r²SCAN predicts that triclinic Cu5MoO4 (P-1) has a volume of 12 Å³ per atom.
r²SCAN+rVV10 gives orthorhombic NpI3Br (Cmcm) a volume of 43 Å³ per atom.
GGA-PBEsol gives hexagonal Bi2CN2O2 (P6_3/mmc) a volume of 15 Å³ per atom.
r²SCAN gives monoclinic ordered K2BaYSe3I0.5Br0.5 (Pm) a volume of 33 Å³ per atom.
GGA-PBEsol predicts that orthorhombic Ta3W13 (Amm2) (uniaxial strain ε = -2% along [010]) has a volume of 16 Å³ per atom.
r²SCAN predicts that orthorhombic Zn2AlO2N (Cmc2_1) has a volume of 11 Å³ per atom.
r²SCAN gives Sr2Cu2ZnO2S2 (I4/mmm) a volume of 16 Å³ per atom.
r²SCAN gives tetragonal Pd9PtZn2 (P4/mmm) a volume of 15 Å³ per atom.
r²SCAN predicts that orthorhombic Sc5As4Se (Immm) has a volume of 20 Å³ per atom.
r²SCAN gives trigonal SrSn4O9 (P321) a volume of 15 Å³ per atom.
r²SCAN+rVV10 predicts that hexagonal Ti5Sn3O (P6_3/mcm) has a volume of 16 Å³ per atom.
r²SCAN+rVV10 predicts that orthorhombic BF3 (P2_12_12_1) has a volume of 12 Å³ per atom. Experimentally, BF3 (P-1) has a volume of 14.54 Å³/atom (diffraction).
BEEF-vdW gives cubic Zr3SnH (Pm-3m) a volume of 18 Å³ per atom.
GGA-PBEsol predicts that WPtAl (P4/nmm) has a volume of 15 Å³ per atom.
r²SCAN predicts that hexagonal Hf2TaB6 (P6/mmm) has a volume of 10 Å³ per atom.
r²SCAN+U+rVV10 predicts that orthorhombic CrV16O41 (Pmm2) has a volume of 12 Å³ per atom.
HISS+SOC gives tetragonal ordered In0.5Al0.5Bi (P-4m2) a volume of 35 Å³ per atom.
SCAN+rVV10 gives CaPtH2 (R-3m) a volume of 14 Å³ per atom.
r²SCAN predicts that monoclinic Pb2YSbO6 (C2/c) has a volume of 14 Å³ per atom. As measured, Pb2YSbO6 (C2/c) has a volume of 14.33 Å³/atom (300 K, diffraction).
GGA-PBEsol gives rhombohedral CaAgCl6 (R-3m) a volume of 27 Å³ per atom.
HSE predicts that triclinic HfNb3In2 (P1) (-2% equibiaxial strain in (001)) has a volume of 19 Å³ per atom.
SevenNet-l3i5 (machine-learned potential) predicts that Mg2Sc2O5 (P63/mmc) (-3% uniaxial strain along [1-100]) has a volume of 12 Å³ per atom.
r²SCAN predicts that tetragonal TaRhCoZn (I-4m2) (under 20 GPa pressure) has a volume of 13 Å³ per atom.
r²SCAN gives trigonal TcAu2Tl5 (P321) a volume of 26 Å³ per atom.
r²SCAN predicts that rhombohedral CsRhSe2 (R-3m) has a volume of 26 Å³ per atom.
r²SCAN predicts that tetragonal ordered Sr0.9375Ca0.0625 (P4/mmm) has a volume of 56 Å³ per atom.
r²SCAN predicts that tetragonal CuZnSe2 (P-4m2) has a volume of 21 Å³ per atom.
r²SCAN gives orthorhombic Sc5Ga2 (Ibam) a volume of 21 Å³ per atom.
r²SCAN gives orthorhombic Mo2IrB2 (Immm) a volume of 11 Å³ per atom. Experiment gives Mo2IrB2 (Pnnm) a volume of 11.20 Å³/atom (diffraction).
r²SCAN+U+rVV10 predicts that orthorhombic CoHPO3·H2O (Ama2) has a volume of 10 Å³ per atom. Experiment gives CoPH3O4 (Pca21) a volume of 10.02 Å³/atom (diffraction).
PBEsol+D3(BJ) predicts that tetragonal CaCuOSe (P4/nmm) has a volume of 18 Å³ per atom.
r²SCAN gives orthorhombic SrAgZn2Ge (Imm2) a volume of 21 Å³ per atom.